According to r2SCAN+U, Na₂NiAlO₄ in P1̄ has an average volume per atom of 9.6 Å³ per atom.
At the HSE06 with spin-orbit coupling level, CdSn₄Te₅ in R3̄m shows an Eg(HSE06) − Eg(HSE06+SOC) of 0.08 eV.
According to r²SCAN, Pd₃Cd in I4/mmm has a net spin moment of 0.00 μ_B/atom.
At the GGA-PBE level, CrTi₂MoO₈ in Imm2 shows a mass density of 4.82 g/cm^3 and a cohesive energy (E_coh) of 6.29 eV atom⁻¹.
At the GGA-PBEsol level, Pt₇Sb in Fm3̄m (remark: doubtful) shows an electron-phonon coupling constant λ of 0.532.
According to r²SCAN, BaMgS₄ in P4/nbm has a ΔEf of -1.23 eV atom⁻¹.
According to r2SCAN with spin-orbit coupling, CuZnGeSi₂As₅ in P1 has a split-off energy Δ0 at the VBM in r²SCAN of 0.200 eV, a spin splitting at the top of the valence band with the r2SCAN meta-GGA of 12 meV, a Rashba spin-orbit coupling strength at the top of the valence band in r2SCAN of 0.46 eV Å, a fraction of the valence-band-edge spin texture along a single axis (r2SCAN) of 88 % and an overall uniaxial spin fraction at the valence band maximum in r²SCAN of 88 %.
At the HSE level, ZrIrP in Pnma shows a calculated bandgap energy of 0.00 eV.
According to PBE+U, CaZnMn₂O₄ in Cmmm has a mass density of 4.96 g/cm^3.
According to r²SCAN, In₃VSe₄ in I4̄3m has an average volume per atom of 28.2 Å³ per atom.
According to r2SCAN+U, MnV₂O₅ in C2/c has a mass density of 3.97 g/cm^3.
At the GGA-PBEsol level, NiAgIn2 in Fm-3m shows an average volume per atom of 17.1 Å³ per atom.
At the GGA-PBEsol level, ordered Ge₀.₅Sn₀.₅C in P4̄m2 shows a lowest zone-center optical phonon frequency (negative if imaginary) of 167.2 cm^-1, an average lattice thermal conductivity at 300 K of 119.6 W/(m·K), a lattice thermal conductivity κ⊥ (normal to c) at 300 K of 128.6 W/(m·K), a c-axis lattice thermal conductivity at 300 K of 101.5 W/(m·K) and an isotropic average of the lattice thermal conductivity tensor at 300 K in the absence of isotopic disorder of 240.8 W/(m·K).
According to r²SCAN, Hf₂NbCN₂ in P3m1 (at the lattice parameters of Hf₂ZrCN₂) has an electronic DOS in a window of about ±0.2 eV centered on the Fermi energy of 0.296 states/eV per atom, a Drude ħω_p (rms average over x, y and z) of 6.211 eV, an intraband plasma energy for polarisation parallel to the basal plane of 6.848 eV, a bare c-axis plasma frequency ωp,c of 4.684 eV, a mean ρ0 × λ over crystal directions of 10.01 10⁻¹⁶ Ω m² and a resistivity–mean free path product in the basal plane of 8.251 10⁻¹⁶ Ω m².
According to r2SCAN+rVV10, TiNiGeSb in P4/nmm (remark: the magnetic order is undecided) has a largest atomic magnetic moment of 0.22 Bohr magnetons, a saturation magnetic polarisation Js of 0.00 T, a modulus of the electron spin polarization P(EF) of 0.0 % and an energy gain of the FM state over the most stable alternative spin configuration of -2 meV per magnetic atom.
According to r2SCAN+D4, SiPH₄I₃ in P1 has a net spin moment of 0.00 μ_B/atom.
At the PBEsol, at 300 K with vibrations level, Ga3Si5P2 in Pmm2 shows an atomic volume at 300 K with phonon contributions (PBEsol) of 20.52 Å³ per atom.
According to AM05, Nb₃VN₄ in P6̄m2 has an electronic DOS in a window of about ±0.2 eV centered on the Fermi energy of 0.269 states/eV per atom.
According to r²SCAN, NiAs-type iron(II) sulfide in P6₃/mmc has a largest atomic magnetic moment of 3.25 Bohr magnetons, a saturation magnetic polarisation Js of 0.00 T, a modulus of the electron spin polarization P(EF) of 0.0 % and an energy gain of the FM state over the most stable alternative spin configuration of -141 meV per magnetic atom. Experiment gives it an ordered moment of 4 μB (NiAs type, for Fe).
According to r2SCAN+rVV10, an ultrathin sheet of HfZrNbTe₆ in Cm (2 layers thick) has a cleavage energy of 0.37 J m-2.
At the r²SCAN level, NaLi₂Cd₃P₃ in I4̄m2 shows a ΔEf of -0.51 eV atom⁻¹.
At the GGA-PBEsol level, zinc-blende BeS in F-43m (+1.5% uniaxial strain along [111]) shows a lowest zone-center optical phonon frequency (negative if imaginary) of 561.1 cm^-1.
At the GGA-PBE level, ZrNbC₂ in P4/mmm (remark: doubtful) shows an E_mix (ref. ZrC and NbC, both Fm3̄m) of 8.444 meV/atom.
According to r²SCAN, Ra₃(PO₄)₂ in R3̄m has a mass density of 6.99 g/cm^3, an energy above the convex hull of competing phases of -154 meV/atom and a cohesive energy (E_coh) of 5.68 eV atom⁻¹.
According to GLLB-SC, MgGeO₂ in Pnma has an orientationally averaged effective hole mass (harmonic average) of 0.990 m_0.
At the r2SCAN+rVV10 level, Rb2AuBi in Cmcm shows an average volume per atom of 38.2 Å³ per atom.
At the GGA-PBEsol level, TiAgGa₂ in P6̄m2 shows a lowest zone-center optical phonon frequency (negative if imaginary) of 79.76 cm^-1, a phonon-limited basal-plane resistivity at 300 K of 22.86 micro-ohm cm, a phonon-limited resistivity along the c axis at 300 K of 71.78 micro-ohm cm and an electron-phonon coupling constant λ of 0.429.
According to PBE+D3(BJ), berndtite (tin disulfide) in P3̄m1 (+1% biaxial strain parallel to (0001), zero out-of-plane strain) has a total energy per atom referenced to zero strain of 2.008 meV/atom and an average in-plane stress (σxx + σyy)/2 (tensile > 0) of 1.487 GPa.
At the GGA-PBEsol level, CaCuSe₂ in P4/mmm shows a lowest zone-center optical phonon frequency (negative if imaginary) of -51.45 cm^-1.
According to r2SCAN+rVV10, Hg2GeF6 in P-1 has an incompressibility of 32 GPa.
According to revPBE, tantalum in Im3̄m (pressurized to 3 GPa) has an electronic DOS in a window of about ±0.2 eV centered on the Fermi energy of 1.281 states/eV per atom, an average vF of 6.212 10⁵ m/s, a Drude ħω_p (rms average over x, y and z) of 9.185 eV and a mean ρ0 × λ over crystal directions of 4.092 10⁻¹⁶ Ω m². Experimentally, Ta (Im-3m) at ambient pressure has a plasma energy of 7.2 eV (295 K, Drude fit).
At the r²SCAN level, Ca3Al2As4 in C2/c (remark: without LO-TO splitting) shows an ω_max(Γ) of 368 cm^-1.